Simulation summary

MnH2Cl2 [C2/m]
functional: r2SCAN+U+rVV10
valence band edge splitting ΔEv between spin channels: 1.34 eV
energy of the other spin channel's band edge above the conduction band minimum: 1.00 eV

zincospiroffite (Zn2Te3O8), gap: HSE06, wavelength: 589, thickness: 500
functional: r²SCAN
computed EP at the smallest direct gap: 0.29 eV

Cu4Mg4Y3 [Immm]
functional: r²SCAN
ΔEf: -0.14 eV/atom

Fe5IrPt2 [I4/mmm]
functional: r²SCAN
interband part of Im ε(ω) at a photon energy of 3 eV: 18
interband part of Im ε(ω) at a photon energy of 5 eV: 6.9

Zn4AuZr [P6/mmm]
functional: r²SCAN
optical absorption per unit volume of a small spherical particle in water between 400 and 700 nm: 17 μm²/μm³
optical absorption per unit volume of a small spherical particle in water between 700 and 1350 nm: 6.2 μm²/μm³

CsScP2Se4S3 [C2]
functional: r2SCAN+rVV10
computed band-gap energy: 1.81 eV

TeO2/GeS van der Waals heterostructure
functional: r2SCAN+rVV10 with HSE06 band edges
barrier height for electrons going from GeS to TeO2: 0.144 eV

amorphous Fe-Si-B alloy (13 at.% Si and 11 at.% B, balance Fe)
functional: r²SCAN
remark: a learned potential made the glass; this method failed its lab check
vibrational thermal conductivity κ_vib (300 K): 0.88 W m-1 K-1

ZrAg2F6 [C2/c]
functional: r²SCAN
average atomic basin volume of silver from Bader analysis: 18.2 Å3
average atomic basin volume of zirconium from Bader analysis: 9.2 Å3
average atomic basin volume of fluorine from Bader analysis: 12.1 Å3

BaRhP2O8 [C2/m]
functional: r²SCAN
root-mean-square displacement of phosphorus atoms along a at 298 K: 0.071 Å
rms vibrational amplitude of P in the b direction at 298 K: 0.066 Å
square root of the c-axis mean-square displacement (MSD) of P at 298 K: 0.073 Å
root-mean-square displacement of oxygen atoms along a at 298 K: 0.100 Å
rms vibrational amplitude of O in the b direction at 298 K: 0.101 Å
square root of the c-axis mean-square displacement (MSD) of O at 298 K: 0.093 Å

Ni4Co5 [I4/mmm]
functional: r2SCAN+SOC
μ_orb of Ni (spins ∥ c): 0.041 μ_B
mL(Ni) with spins along the a direction: 0.041 μ_B

BaHfSb2 [R-3m], on the lattice of BaHfAs2
functional: HSE06
remark: without LO-TO splitting
highest-frequency Γ mode without LO–TO splitting: 190 cm-1

Mo2C [Pbcn]
functional: r²SCAN
Δa/a (%) per 1% ΔV/V: 0.32
percent change in lattice parameter b per 1% change in volume: 0.35
% change in c per 1% change in cell volume: 0.33

ordered In0.5Ga0.5N [I-42d]
functional: HSE06+SOC
conductivity-to-relaxation-time ratio (undoped, a direction, 900 K): 0.00070 ×10¹⁸ per Ω m s
undoped electrical conductivity over relaxation time along the c axis at 900 K: 0.00071 ×10¹⁸ per Ω m s

a-Se-Te-As (15 at.% Te and 13 at.% As, balance Se)
functional: r2SCAN+rVV10
mass density ρm: 4.590 g/cm3
Young modulus: 14.338 GPa
average coordination number: 2.157
average distance between bonded atoms: 2.459 Å

YTiIr2Al [I-4m2], (100) surface, 6.0 Å film
functional: LDA
average DOS within approximately ±0.2 eV of the Fermi level: 0.576 states/eV per atom

SrScRh6B4 [Pmmm]
functional: r²SCAN
dNN(Rh–B): 2.16 Å
closest Sc–Sc contact distance: 2.91 Å
closest Sr–Sr contact distance: 2.91 Å

AlSe [C2/m]
functional: r2SCAN+rVV10
energy above hull (E_hull): 33 meV atom⁻¹
cohesive energy (E_coh): 4.02 eV/atom
mass per unit volume: 3.49 g/cm3

ilmenite CdSnO3 [R-3], -2% uniaxial strain along [11-20]
functional: r²SCAN
computed minimum direct band gap: 1.887 eV
measured: unstrained CdSnO3 (ilmenite, R-3): band gap = 3.07 eV

ordered Sr0.5Ca0.5N [C2/m]
functional: r2SCAN and HSE06
static k value: 11.8

CdBa2O2Br2 [C2/m]
functional: r2SCAN+rVV10
conduction-band effective mass: 0.43 m₀

GaAs, H_i–C_As complex
functional: r²SCAN
association energy ((C_As–H_i)^{0} formed from C_As^{-1} + H_i^{+1}, positive = bound): 1.37 eV

ordered Sn0.5Si2.5N4 [Pm]
functional: MGGAC
conduction-band effective mass: 0.55 m₀

NbK3Te4 [I-43m]
functional: r2SCAN+rVV10
dNN(Nb–Te): 2.63 Å
dNN(K–Te): 3.46 Å

BiY6As2Te3 [C2/m]
functional: r2SCAN+rVV10
number of 4d electrons per yttrium atom in filled states: 2.1
number of 6s electrons per bismuth atom in filled states: 1.6
occupied Bi 6s band center relative to the Fermi level: -11.45 eV
number of 6p electrons per bismuth atom in filled states: 3.9
occupied Bi 6p band center relative to the Fermi level: -2.82 eV
number of 4s electrons per arsenic atom in filled states: 1.5

a-Si3N4, Zn_i center, averaged over sites, EF = E_VBM, μ_Zn from hcp Zn
functional: r²SCAN
remark: the same calculation in HSE06 failed its lab check in oxides; a learned potential made the glass
ΔEf (charge state +2): -0.71 eV
ΔEf (charge state +1): 0.75 eV
ΔEf (charge state 0): 2.24 eV

IrRhSr2 [Amm2]
functional: r²SCAN
interband ε2 averaged over 800–2500 nm: 12

wolframite-type ScTaO4 [P2/c], self-trapped electron
functional: r²SCAN
trapping energy: 0.41 eV
energy level below the conduction band minimum: 1.19 eV
lattice distortion energy: 0.78 eV
migration barrier: 0.12 eV

Ga4In3Ba2Ge [P-4m2]
functional: r²SCAN
ΔEf: -0.45 eV/atom

Co(C4H6N8)(N3)2 [P-1]
functional: r2SCAN+rVV10
volume: 9.9 A^3/atom
measured: volume = 10.53 Å³/atom (293 K, diffraction)

GaZnAu2Ca [I-4m2]
functional: r²SCAN
average atomic basin volume of calcium from Bader analysis: 14.3 Å3
average atomic basin volume of gold from Bader analysis: 27.7 Å3
average atomic basin volume of zinc from Bader analysis: 14.9 Å3
average atomic basin volume of gallium from Bader analysis: 16.4 Å3

Cd4KSbP2 [R-3m]
functional: r2SCAN+rVV10
conduction-band effective mass: 0.12 m₀